When InRhI<sub>6</sub> (indium rhodium iodide) (#5) is calculated with r2SCAN+rVV10, the formation energy relative to the convex hull is 3 meV atom⁻¹, the crystal binding energy relative to isolated atoms is 2.63 eV/atom, the theoretical density is 5.65 g cm⁻³ and the formation energy per atom including spin-orbit coupling is -0.471 eV/atom. We ran DFT (r2SCAN) on intermetallic BaMgIn (#62) and found that its mean atoms-in-molecules (AIM) charge on Ba is 1.12 e, its mean atoms-in-molecules (AIM) charge on Mg is 1.06 e and its mean atoms-in-molecules (AIM) charge on In is -2.18 e. We ran DFT (r2SCAN) on intermetallic CaNiCu (#74) and found that its volume is 16 Å^3/atom. We ran MN12-SX on CB<sub>4</sub>Cl<sub>6</sub>O (#160) (at 1 GPa) and found that its theoretical VBM–CBM gap is 5.4 eV. When N on the Se site (N<sub>Se</sub>) in CaSrTeSe (#160) is calculated with r2SCAN+rVV10 with HSE06 band edges (remark: further charges may be stable), the FWHM at 300 K of the luminescence from electron capture by a centre of charge 0 is 0.42 eV. We ran r2SCAN+U on CaCoSnO<sub>4</sub> (calcium cobalt tin oxide) (#74) and found that its C<sub>11</sub> is 188 GPa, its C<sub>12</sub> is 71.7 GPa, its C<sub>13</sub> is 130 GPa, its C<sub>22</sub> is 241 GPa, its C<sub>23</sub> is 118 GPa and its C<sub>33</sub> is 164 GPa. When Ti<sub>3</sub>GaC (titanium gallium carbide) (#63) (-0.8% uniaxial strain along [001]) is calculated with DFT (PBEsol), the DOS within ~0.2 eV of E<sub>F</sub> is 0.680 states/eV per atom, the strain energy is 0.835 meV atom⁻¹ and the σ (uniaxial, tension positive) is -2.466 GPa. We ran DFT (r2SCAN) on intermetallic Sr<sub>3</sub>Mg<sub>4</sub>Ga<sub>4</sub> (#71) (remark: metallic, and in good metals electrons carry most of the heat) and found that its Pugh's ratio B/G is 1.54, its P-wave velocity V<sub>P</sub> is 4.42 km/s, its speed of sound (transverse waves) is 2.60 km/s, its average elastic wave velocity v<sub>m</sub> is 2.89 km/s, its θ<sub>D</sub> is 291 K and its κ<sub>ph</sub>,min is 0.61 W m-1 K-1. We ran r2SCAN+U+rVV10 on rhombohedral FeBiO<sub>3</sub> (#161) (remark: without LO-TO splitting) and found that its maximum zone-center phonon frequency (no LO-TO splitting) is 663 cm-1. Experiment gives it a highest zone-centre phonon of 598.84 cm⁻¹ (R3c, E mode, highest Raman-active mode). When Ra<sub>3</sub>YbNb<sub>2</sub>O<sub>9</sub> (radium ytterbium niobium oxide) (#164) is calculated with DFT (r2SCAN), the volume magnetization μ<sub>0M</sub> is 0.001 T and the spin polarization P at the Fermi energy is -79 %. When RbKAgP (rubidium potassium silver phosphide) (#11) is calculated with DFT (r2SCAN), the r2SCAN gap without SOC is 1.46 eV. When interstitial H (H<sub>i</sub>) in SrSeO<sub>4</sub> (#14) is calculated with hybrid DFT (HSE06), the trap level E<sub>t</sub> − E<sub>v</sub> (+/-) is 3.54 eV and the trap depth E<sub>c</sub> − E<sub>t</sub> (+/-) is 2.42 eV. When K3PaTi2Te6 (C2/m) is calculated with r2SCAN+rVV10, the theoretical VBM–CBM gap is 0.0 eV. When MgSr<sub>4</sub>BaSiTe<sub>4</sub> (#129) is calculated with DFT (r2SCAN), the volume is 36 Å^3/atom. We ran DFT-LDA on intermetallic TiZrMoIr (#216) and found that its formation energy per atom is -0.6 eV/atom. When ordered Si<sub>1.5</sub>Ge<sub>0.5</sub>C (#8) is calculated with SevenNet-l3i5 (machine-learned potential), the arithmetic mean of the Voigt and Reuss shear moduli is 53.80 GPa, the E<sub>Hill</sub> is 139.2 GPa, the Poisson's ratio (Voigt–Reuss–Hill average) is 0.294, the hardness (Vickers, empirical estimate) is 8.123 GPa, the isotropic aggregate V<sub>P</sub> is 7.088 km/s and the shear sound speed (polycrystalline) is 3.828 km/s. When YS<sub>2</sub> (yttrium sulfide) (#12) is calculated with DFT (r2SCAN), the theoretical minimum direct energy gap is 2.45 eV. We ran DFT (r2SCAN) on SrAg2As2 (P4/nmm) and found that its volume is 22 Å^3/atom. We ran DFT (r2SCAN) on intermetallic LiY (#11) (remark: the magnetic order is undecided) and found that its maximum local magnetic moment is 0.43 μB, its volume magnetization μ<sub>0M</sub> is 0.06 T, its magnitude of the spin polarization at the Fermi level is 7 % and its E(lowest non-FM order) − E(FM) is 0.0 meV per magnetic atom. We ran DFT (r2SCAN) on SrRhPdSb<sub>2</sub> (strontium rhodium palladium antimonide) (#129) and found that its EFG V<sub>zz</sub> (Pd) is 1.66 ×10²¹ V/m², its palladium electric field gradient (EFG) asymmetry parameter is 0.00, its Pd quadrupolar coupling constant C<sub>Q</sub> (absolute value) is 26.5 MHz and its Pd NQR frequency ν<sub>NQR</sub> (highest line) is 7.96 MHz. When intermetallic TiPdAg (#107) is calculated with DFT (r2SCAN), the EFG V<sub>zz</sub> (Ti) is 0.84 ×10²¹ V/m², the titanium electric field gradient (EFG) asymmetry parameter is 0.00, the Ti quadrupolar coupling constant C<sub>Q</sub> (absolute value) is 5.01 MHz, the Ti NQR frequency ν<sub>NQR</sub> (highest line) is 1.07 MHz, the EFG V<sub>zz</sub> (Pd) is -5.95 ×10²¹ V/m² and the palladium electric field gradient (EFG) asymmetry parameter is 0.00. When intermetallic SrZn<sub>2</sub>Bi<sub>2</sub> (#164) is calculated with hybrid DFT (HSE06), the Θ<sub>D</sub> (elastic) is 144.7 K. We ran hybrid DFT (HSE06) on Cu<sub>2</sub>P<sub>3</sub>O<sub>9</sub> (#63) and found that its theoretical minimum direct energy gap is 0.17 eV. When Mn2AlB2 MAB phase (Cmmm) is calculated with DFT (r2SCAN), the volume is 9 Å^3/atom. In the lab, it shows a volume of 9.35 Å³/atom (diffraction). We ran hybrid DFT (HSE06) on Mg<sub>6</sub>In<sub>2</sub>O (magnesium indium oxide) (#123) and found that its bulk modulus B<sub>0</sub> is 52 GPa. We ran DFT (r2SCAN) on Sc<sub>4</sub>Ge<sub>3</sub> (scandium germanide) (#220) and found that its number of electrons in occupied 3d states per Sc atom is 1.8, its band center ε_3d − E<sub>F</sub> of occupied Sc states is -2.09 eV, its number of electrons in occupied 4s states per Ge atom is 1.4, its band center ε_4s − E<sub>F</sub> of occupied Ge states is -8.67 eV, its number of electrons in occupied 4p states per Ge atom is 3.4 and its band center ε_4p − E<sub>F</sub> of occupied Ge states is -2.44 eV. We ran MACE-MPA-0 (machine-learned potential) on intermetallic Ti<sub>6</sub>IrGa<sub>2</sub> (#189) and found that its arithmetic mean of the Voigt and Reuss shear moduli is 41.85 GPa, its E<sub>Hill</sub> is 113.3 GPa, its elastic stiffness coefficient c<sub>11</sub> is 186.4 GPa, its elastic stiffness coefficient c<sub>12</sub> is 100.4 GPa, its elastic stiffness coefficient c<sub>13</sub> is 114.6 GPa and its elastic stiffness coefficient c<sub>33</sub> is 137.6 GPa. We ran DFT (PBE) on intermetallic LaAu (#62) and found that its formation energy per atom is -0.8 eV/atom. We ran DFT (r2SCAN) on the (100) surface of LiTiO(PO4) (Pnma) (ending in O over O, Ti, O2P and O) and found that its E<sub>SS</sub> − E<sub>V</sub> (filled surface states) is 1.63 eV and its azimuthally averaged tensile surface stress is 1.1 N/m. We ran DFT (r2SCAN) on Zr3Be3Si2B (P-62m) and found that its volume is 14 Å^3/atom. When intermetallic TaIrCoCu (#216) is calculated with vdW-DF-cx, the DOS within ~0.2 eV of E<sub>F</sub> is 0.373 states/eV per atom and the mean carrier speed at the Fermi energy is 3.245 10⁵ m/s. When p-type transport in ScCl<sub>3</sub> (scandium chloride) (#148) is calculated with HSE06+SOC, the Seebeck coefficient S at T = 600 K and doping concentration 1e+18 cm⁻³ is 710 μV K⁻¹, the Seebeck coefficient S at T = 600 K and doping concentration 1e+19 cm⁻³ is 512 μV K⁻¹, the Seebeck coefficient S at T = 600 K and doping concentration 1e+20 cm⁻³ is 316 μV K⁻¹ and the Seebeck coefficient S at T = 600 K and doping concentration 1e+21 cm⁻³ is 143 μV K⁻¹.